{"formula": "La2CdS4", "sg": "I-42d", "xc": "r2SCAN+rVV10", "V/N [A^3/atom]": 23.2}
{"formula": "tetragonal Li5InO4", "sg": "I-42m, #121", "xc": "r2SCAN+rVV10", "V/N [A^3/atom]": 10.0}
{"formula": "trigonal Rb3Sb2Br9", "sg": "P-3m1, #164", "xc": "r2SCAN+rVV10", "V/N [A^3/atom]": 35.5, "experimental value": "volume = 37.89 Å³/atom (diffraction)"}
{"formula": "tetragonal Ba2BiNbO6", "sg": "I4/m, #87", "xc": "r2SCAN", "V/N [A^3/atom]": 15.8}
{"formula": "wurtzite AlAs", "xc": "PBEsol", "V/N [A^3/atom]": 22.9, "experimental value": "AlAs (F-43m): volume = 22.67 Å³/atom (diffraction)"}
{"formula": "CuPt-type PtAg", "xc": "r2SCAN", "V/N [A^3/atom]": 16.0}
{"formula": "BaAgTiRuO6", "sg": "P4mm", "xc": "r2SCAN", "V/N [A^3/atom]": 12.4}
{"formula": "TlPbSnTe3", "sg": "P3m1", "xc": "r2SCAN+rVV10", "V/N [A^3/atom]": 32.9}
{"formula": "tetragonal NiPS", "sg": "P41212, #92", "xc": "r2SCAN", "V/N [A^3/atom]": 16.0, "experimental value": "NiPS (P213): volume = 14.16 Å³/atom (diffraction)"}
{"formula": "trigonal Lu4Ir2Sb3", "sg": "P-3m1, #164", "xc": "r2SCAN", "V/N [A^3/atom]": 25.3}
{"formula": "tetragonal Cs3Ca3H2Br7", "sg": "P4/mmm, #123", "xc": "r2SCAN+rVV10", "V/N [A^3/atom]": 32.1}
{"formula": "hexagonal RbNaO2", "sg": "P63/mmc, #194", "xc": "r2SCAN", "V/N [A^3/atom]": 16.7}